DFT results

Ba3SrZn2W2O12 (R3m, #160), free holes by r2SCAN + spin-orbit coupling -> max. power factor/τ (T = 300 K) 49 ×10¹⁰ W/(m K² s), max. power factor/τ (T = 600 K) 79 ×10¹⁰ W/(m K² s), max. power factor/τ (T = 900 K) 88 ×10¹⁰ W/(m K² s)
Ba-Sr-Ca-Mg compound Ba3SrCa2Mg2 (Immm, #71) by DFT (PBEsol) -> V/N 43 Å3/atom
V-Ga compound V4Ga3 (I4/mmm, #139) by r2SCAN meta-GGA -> volume dependence of the magnetic moment, ∂ln m/∂ln V 3.21, bulk modulus B 113 GPa
Ti-Co-Os-Al compound TiCoOsAl (F-43m, #216) by r2SCAN meta-GGA -> Ti 3d electron count per atom (filled states) 2.8, barycentre of the filled part of the Ti 3d band referenced to the valence band edge Ev -2.71 eV, Co 3d electron count per atom (filled states) 7.9, barycentre of the filled part of the Co 3d band referenced to the valence band edge Ev -2.00 eV, Os 5d electron count per atom (filled states) 7.3, barycentre of the filled part of the Os 5d band referenced to the valence band edge Ev -2.93 eV
Ca-La-Au compound Ca3LaAu4 (Im-3m, #229), neutral interstitial Ca (Ca_i), 32-site supercell by r2SCAN+SOC -> average DOS within approximately ±0.4 eV of the Fermi level 0.594 states/eV per atom
orthorhombic perovskite scandium aluminate, Al-on-Sc antisite (Al_Sc) by DD-RSH-CAM -> ε(0/2+) − Ev 1.48 eV, Ec − ε(0/2+) 6.75 eV
CrBr2F2 (Cmmm, #65) by r2SCAN+U+rVV10 -> magnetic moment 0.0 μB/atom
tin monosulfide (P2_12_12_1, #19) by r2SCAN+rVV10 -> B0 23 GPa; vs measured: SnS (Pnma): bulk modulus 36.6 GPa (synchrotron powder XRD under pressure)
La4Mn5Si4O22 (C2/m, #12) by HSE06 hybrid DFT -> magnitude of the largest Mn magnetic moment within atomic spheres 4.24 Bohr magnetons
BiInO3 (Pna21), Cl on O's site, site 4a at 0.17 0.16 0.23 by r2SCAN with HSE06 band edges -> PL band width W(300 K) for hole capture by the 0 state 0.66 eV
strontium yttrium telluride Sr2Y3Te6 (C2/m, #12), (10-1)-oriented surface by r2SCAN+rVV10 -> electron work function 3.2 eV
Ti-Cu-Bi compound Ti8CuBi2 (C2/m, #12) by r2SCAN meta-GGA -> Ti 3d projected DOS at the Fermi level (states/eV per Ti atom) 0.82, Cu 3d projected DOS at the Fermi level (states/eV per Cu atom) 0.052, Bi 6s projected DOS at the Fermi level (states/eV per Bi atom) 0.008, Bi 6p projected DOS at the Fermi level (states/eV per Bi atom) 0.079